At the HSE12s level, NbRuMo2 (space group Imm2, #44) shows a volume per atom of 15.4 Å³/atom. According to r²SCAN+U, AgCu2RuF8 (space group P-1) has a volume per atom of 13.1 Å³/atom. According to SevenNet-0 (machine-learned potential), Mn8CoNi3Al4 (space group P-43m, #215) (-0.8% uniaxial strain along [110]) has a volume per atom of 12.0 Å³/atom. At the r²SCAN+rVV10 level, CuSc2O3(TeO3) (space group Pbcm, #57) shows a volume per atom of 12.3 Å³/atom. At the r²SCAN+U level, CuMn3Cr2(PO4)6 (space group P1, #1) shows a volume per atom of 11.6 Å³/atom. According to DFT-r2SCAN, Sr5InGa5 (space group P-6m2, #187) has a volume per atom of 28.0 Å³/atom. According to DFT-r2SCAN, CrMnRh2 (space group P4/mmm, #123) has a volume per atom of 13.6 Å³/atom. At the vdW-DF2 level, Hf3ZrRh2 (space group P4/mmm) shows a volume per atom of 20.3 Å³/atom. According to BLYP, Cr2FeAl (space group Pmmm) (+2.4% biaxial strain in the (001) plane) (remark: doubtful) has a volume per atom of 12.6 Å³/atom. Measurements on unstrained ZnSe (F-43m) find a volume of 22.76 Å³/atom (diffraction). According to DFT-PBEsol, zinc-blende ZnSe (space group F-43m) (+1% biaxial strain in the (110) plane) has a volume per atom of 22.7 Å³/atom. At the optB88-vdW level, YHfIr2Al (space group I-4m2) shows a volume per atom of 19.8 Å³/atom. According to optB88-vdW, ZnInAsSe (space group R3m, #160) has a volume per atom of 26.7 Å³/atom. According to PET-OMAD-S (machine-learned potential), Hf3ZrSb2As2 (space group P-3m1, #164) (+3% biaxial strain in the (10-10) plane) has a volume per atom of 21.9 Å³/atom. Experiment gives unstrained Sr3Ti2O7 (I4/mmm) a volume of 12.92 Å³/atom (diffraction). According to DFT-PBEsol, Ruddlesden–Popper Sr3Ti2O7 (+1.5% biaxial strain in the (100) plane) has a volume per atom of 13.1 Å³/atom. According to MACE-MPA-0 (machine-learned potential), Sc2AgZn (space group Pmma, #51) (+1.5% biaxial strain in the (001) plane) has a volume per atom of 20.0 Å³/atom. According to DFT-HSE06, Ni2PtAl3 (space group P3m1) (+0.5% biaxial strain in the (10-10) plane) has a volume per atom of 13.5 Å³/atom. According to DFT-r2SCAN, Ag3SO4F (space group P-43m, #215) (-3.6% biaxial strain in the (001) plane) has a volume per atom of 13.6 Å³/atom. According to DFT-r2SCAN, Sr3Pt2Ga9 (space group Immm) has a volume per atom of 20.4 Å³/atom. Experimentally, YNbO4 (C2/c) has a volume of 12.36 Å³/atom (diffraction). According to BEEF-vdW, YNbO4 (space group F-43m, #216) has a volume per atom of 32.7 Å³/atom. At the HSE06+D3 level, TlBi7O8Cl8 (space group P4mm, #99) shows a volume per atom of 18.0 Å³/atom. According to DFT-r2SCAN, Zr2MoRu5B2 (space group P4/mbm) has a volume per atom of 13.6 Å³/atom. At the r²SCAN+rVV10 level, B8 BeSe shows a volume per atom of 14.7 Å³/atom. At the PBEsol+D3(BJ) level, PbZn3Se2Te2 (space group Cm, #8) shows a volume per atom of 27.4 Å³/atom. According to optB88-vdW, TiNbSi (space group P4/nmm, #129) has a volume per atom of 16.7 Å³/atom. In experiments on C6H18Cl4N2Pt (P21/c), the volume is 10.65 Å³/atom (293 K, diffraction). At the r²SCAN+rVV10 level, C6H18Cl4N2Pt (space group P2_1/c, #14) shows a volume per atom of 10.0 Å³/atom. At the DFT-PBEsol level, Zr4RuRh3 (space group Amm2) shows a volume per atom of 17.5 Å³/atom. At the DFT-r2SCAN level, ZrZn3 (space group Pm-3m) shows a volume per atom of 16.4 Å³/atom. At the DFT-PBEsol level, MgZnSSe (space group R3m) (at 1 GPa) shows a volume per atom of 22.1 Å³/atom. At the DFT-r2SCAN level, Cu2RhTe4 (space group Imma, #74) shows a volume per atom of 24.0 Å³/atom. According to MACE-MPA-0 (machine-learned potential), La2Ta2O5Se2 (space group I4/mmm, #139) has a volume per atom of 17.8 Å³/atom. According to r²SCAN+U, BaFe(SeO4)2 (space group P-1, #2) has a volume per atom of 14.0 Å³/atom. As measured, unstrained HgS (F-43m) has a volume of 25.05 Å³/atom (diffraction). According to DFT-HSE06, beta-HgS (space group F-43m) (+1% uniaxial strain along [001]) has a volume per atom of 26.1 Å³/atom.